Calculated properties

Task: estimate the r2SCAN meta-GGA result for Hf3TiN5 (P-1).
Answer: V/N 12.1 A^3/atom

Task: estimate the r2SCAN meta-GGA result for Zn9O8F2 (P-4m2).
Answer: V/N 11.9 A^3/atom

Task: estimate the r2SCAN meta-GGA result for MgAu2Zn (P4/mmm).
Answer: V/N 16.5 A^3/atom

Q: What does HSE06 hybrid DFT give for TlKHgTe (F-43m)?
A: The V/N is 34.7 A^3/atom.

Task: estimate the r2SCAN+rVV10 result for In7Te (Fm-3m).
Answer: V/N 27.4 A^3/atom

Task: estimate the r2SCAN+rVV10 result for Be6CdH12 (R-3).
Answer: V/N 9.7 A^3/atom

Q: What does r2SCAN meta-GGA give for V4CrNi (P4/mmm)?
A: The V/N is 12.6 A^3/atom.

Task: estimate the r2SCAN meta-GGA result for cadmium silicon diphosphide (I-42d).
Answer: V/N 21.2 A^3/atom

Q: What does MS1 give for MgCuGa (P-62m)?
A: The V/N is 15.9 A^3/atom.

Q: What does r2SCAN+rVV10 give for Bi23TcTe24Se24 (Cm)?
A: The V/N is 31.3 A^3/atom.

Task: estimate the r2SCAN meta-GGA result for PdAg4Au4 (I4/mmm).
Answer: V/N 17.1 A^3/atom

Q: What does r2SCAN meta-GGA give for BaPd5In2 (Immm)?
A: The V/N is 20.7 A^3/atom.

Task: estimate the r2SCAN meta-GGA result for Pd3CuGa4 (R3).
Answer: V/N 14.5 A^3/atom

Q: What does r2SCAN+rVV10 give for Sr4CeTh3P8 (R-3m)?
A: The V/N is 27.2 A^3/atom.

Q: What does PET-OMat-S (machine-learned potential) give for MgMn2HgSTe3 (Pm) (remark: not the ground state)?
A: The V/N is 31.0 A^3/atom.

Q: What does r2SCAN meta-GGA give for AcAsO (P2221)?
A: The V/N is 24.6 A^3/atom.

Q: What does SCAN give for indium metal (P63/mmc)?
A: The V/N is 25.9 A^3/atom.
When In (I4/mmm) is measured, the volume is 26.14 Å³/atom (diffraction).

Task: estimate the PET-OMat-S+D3(BJ) (machine-learned potential) result for Bi2Sb2SeSTe4 (P2/m).
Answer: V/N 30.3 A^3/atom

Task: estimate the PET-OMat-S (machine-learned potential) result for Ta5Ga6 (Cmmm) (at 5 GPa).
Answer: V/N 16.0 A^3/atom

Q: What does DFT (PBEsol) give for τ-manganese aluminum (-0.5% axial strain in the [100] direction)?
A: The V/N is 12.7 A^3/atom.

Task: estimate the rVV10 result for VNi2Al3 (P4/mmm).
Answer: V/N 12.9 A^3/atom

Task: estimate the optB88-vdW result for PbSnTe2 (R3m) (-1.2% axial strain in the [1-100] direction).
Answer: V/N 34.9 A^3/atom

Q: What does PET-OMat-S (machine-learned potential) give for Cs2Rb2Cu2PAs (Pm)?
A: The V/N is 33.1 A^3/atom.

Q: What does PET-MAD-S 1.6 (machine-learned potential) give for AgHg2LuSe2S2 (Cm)?
A: The V/N is 27.2 A^3/atom.

Task: estimate the DFT-LDA result for K2LiP (R3m).
Answer: V/N 25.5 A^3/atom

Task: estimate the r2SCAN+U result for Bi4Mn3ScO12 (C2).
Answer: V/N 12.8 A^3/atom

Q: What does r2SCAN+rVV10 give for In2ClF (P21/m)?
A: The V/N is 23.6 A^3/atom.

Task: estimate the r2SCAN meta-GGA result for TaAu3 (Pmmn).
Answer: V/N 17.2 A^3/atom

Task: estimate the PET-OMat-S (machine-learned potential) result for gallium(III) antimonide (at 4.5 gigapascals).
Answer: V/N 27.6 A^3/atom

Q: What does HSE06 hybrid DFT give for strontium monotelluride (P63/mmc) (at 3 gigapascals)?
A: The V/N is 35.2 A^3/atom.

Task: estimate the r2SCAN meta-GGA result for NaCu2O2 (Pnma).
Answer: V/N 11.8 A^3/atom

Task: estimate the AM05 result for caesium niobate (P4mm).
Answer: V/N 18.0 A^3/atom
Measurements on CsNbO3 (P21/c) find a volume of 18.67 Å³/atom (diffraction).